According to r²SCAN+U, BaFe(PO₄)₂ in C2/m has a volume magnetization μ_0M of 0.29 T and a spin polarization ratio at the Fermi level of 92 %.
At the r²SCAN+rVV10 level, Ba₂HfSe₂S₂ in I4/mmm shows an average on-site force constant of Ba of 54 N/m, an average on-site force constant of Hf of 185 N/m, an average on-site force constant of Se of 72 N/m and an average on-site force constant of S of 128 N/m.
At the r²SCAN level, the Fe-Ni-Cu compound Fe₂NiCu in P4mm shows a 3d orbital population per Fe atom (occupied states) of 6.7, an occupied Fe 3d band center relative to the Fermi level of -2.83 eV, a 3d orbital population per Ni atom (occupied states) of 8.9, an occupied Ni 3d band center relative to the Fermi level of -1.93 eV, a 3d orbital population per Cu atom (occupied states) of 9.7 and an occupied Cu 3d band center relative to the Fermi level of -3.25 eV.
At the r²SCAN shifted to the HSE06 gap level, Na2SrTa2O7 in I4/mmm shows a static refractive index n(0) of 1.93, an electronic part of the relative permittivity (ε_el) of 3.73, a n(589 nm) of 1.97, a long-wavelength birefringence of 0.048, a birefringence at 589 nm of 0.048 and a V_d of 32.
According to r²SCAN, the Ta-Co-Zn compound TaCo₃Zn₂ in Cmmm has a d ln M/d ln V of 2.12 and an incompressibility K of 167 GPa.
At the r²SCAN+rVV10 level, La₃CBi in Pm3̄m shows an intraband plasma frequency of 4.21 eV, a root-mean-square Fermi velocity of 5.13 ×10⁵ m/s and a resistivity–mean free path product (ρλ) of 14.6 ×10⁻¹⁶ Ω m².
According to r²SCAN+SOC, FePTe in P2₁/c (remark: The undoped crystal's own electrons and holes change the coefficient by 10 μV/K or more up to 10¹⁹ per cm³ at 900 K, and the second set's often at heavier doping and lower temperature too. Those values, of which some even have their sign reversed, hang on the gap, and on giving electrons and holes the same relaxation time. r2SCAN usually makes a gap too narrow) has a S (undoped, highest-σ direction, 600 K) of -303 uV/K, a S (undoped, highest-σ direction, 900 K) of -403 uV/K, an undoped Seebeck coefficient along the second-best conducting direction at 600 K of -518 uV/K, an undoped Seebeck coefficient along the second-best conducting direction at 900 K of -154 uV/K, a thermopower S at 600 K (undoped, direction of third-highest electrical conductivity) of -110 uV/K and a thermopower S at 900 K (undoped, direction of third-highest electrical conductivity) of -336 uV/K.
At the r²SCAN level, YCrPoO6 in P-31c shows a μ_O of 0.00 Bohr magnetons.
At the r²SCAN level, Ta2Nb3Fe in Cmmm (remark: metallic, and in good metals electrons carry most of the heat) shows a B/G of 3.59, a longitudinal sound velocity of 4.59 km/s, a shear-wave speed c_s of 2.07 km/s, a v_m of 2.33 km/s, a Debye temperature θ_D of 271 K and an amorphous limit of the lattice thermal conductivity of 0.74 W m-1 K-1.
At the r²SCAN level, Ag2Cr2SnS6 in C2/m (C2/m order with 67% unlike pairs) shows a cell parameter a of 6.199 Å, a cell parameter along the b axis of 10.81 Å, a unit-cell parameter c of 7.659 Å, a crystal density of 4.263 g/cm³ and an avg. NN distance r_NN of 2.382 Å.
At the r²SCAN level, the thorium aluminum carbide ThAl₄C₄ in I4/m shows an atomic volume of 12.5 Å3/atom.
According to r²SCAN+U, magnesium ferrite (MgFe₂O₄) in Fd3̄m has a first moment of the normalized magnesium partial phonon density of states of 340 1/cm, a first moment of the normalized iron partial phonon density of states of 247 1/cm and a first moment of the normalized oxygen partial phonon density of states of 441 1/cm.
According to r²SCAN, the zirconium niobium molybdenum phosphide ZrNbMoP₃ in R3 (at the lattice parameters of TaNbMoP₃) has a minimum optical phonon frequency ω_min at the Γ point (imaginary modes negative) of 193.4 1/cm.
According to r²SCAN+rVV10, C₆H₃ClN₂O₄ in P2₁2₁2₁ has a 2p orbital population per C atom (occupied states) of 2.7, a carbon 2p band centre (filled states only, valence band top at zero) of -4.83 eV, a 1s orbital population per H atom (occupied states) of 0.7, a hydrogen 1s band centre (filled states only, valence band top at zero) of -5.59 eV, a 2p orbital population per O atom (occupied states) of 4.3 and an oxygen 2p band centre (filled states only, valence band top at zero) of -3.44 eV.
At the DD-r²SCANH with spin-orbit coupling level, NaMoSbO₄F₂ in P4̄2₁m shows a calculated energy gap of 4.53 eV.
According to HSE03, Ba₃Ca₃Bi₂SbH₃ in R32 has a calculated smallest valence-to-conduction band gap at the same k-point of 1.077 eV.
According to r²SCAN+rVV10, Fd-3m YPt2(111) on P-3m1 HfS2(0001) has a smallest cross-interface atomic separation of 2.33 Å and a dipole-induced potential shift at the interface of -1.44 eV.
According to HSE06, NaTl₃(SeO₃)₂ in P3̄m1 has a calculated lowest direct bandgap of 4.26 eV, a calculated energy gap including spin-orbit interaction of 3.82 eV and a calculated min. direct gap (incl. SOC) of 4.07 eV.
According to r²SCAN, the 121Sb Mössbauer spectrum of BaGa4Sb2O12 in I4/m has a Sb isomer shift relative to InSb of 8.03 mm/s, a quadrupole coupling eQV_zz at the Sb site of -2.14 mm/s, a principal EFG component V_zz at the Sb site of 4.87 ×10²¹ V/m² and a quadrupole asymmetry parameter for antimony of 0.12.
At the r²SCAN level, ZrPdCuIn in F-43m shows an imaginary dielectric function ε_2 (interband only) at 0.5 eV of 12, an imaginary dielectric function ε_2 (interband only) at 0.75 eV of 27, an imaginary dielectric function ε_2 (interband only) at 1 eV of 32, an imaginary dielectric function ε_2 (interband only) at 1.25 eV of 28, an imaginary dielectric function ε_2 (interband only) at 1.5 eV of 23 and an imaginary dielectric function ε_2 (interband only) at 2 eV of 13.
At the SevenNet-l3i5 (machine-learned potential) level, the Co-Pd-Cu compound Co₄PdCu in P6̄ (+0.8% axial strain in the [112̄0] direction) shows a strain energy of 0.358 meV per atom and a uniaxial stress (tension positive) of 1.218 GPa.
Measurements on U2N2Se (P-3m1) find an ordered moment of 2.3 μB (for U, 4 K, neutron diffraction). At the r²SCAN level, U₂N₂Se in P3̄m1 shows a DOS near E_F (about ±0.2 eV) of 0.885 states/eV per atom, a spin polarization ratio near the Fermi energy of 99.99 % and a largest single-site spin moment (m_max) of 1.599 Bohr magnetons.
At the GGA-PBEsol level, the tin telluride SnTe₃ in P4/mmm shows a minimum optical phonon frequency ω_min at the Γ point (imaginary modes negative) of 40.06 1/cm.
According to r²SCAN with HSE06 band edges, a Pd₃Be/amorphous HfO₂ gate stack (remark: a learned potential made the glass; doubtful) has a Φ_Bp of 3.199 eV.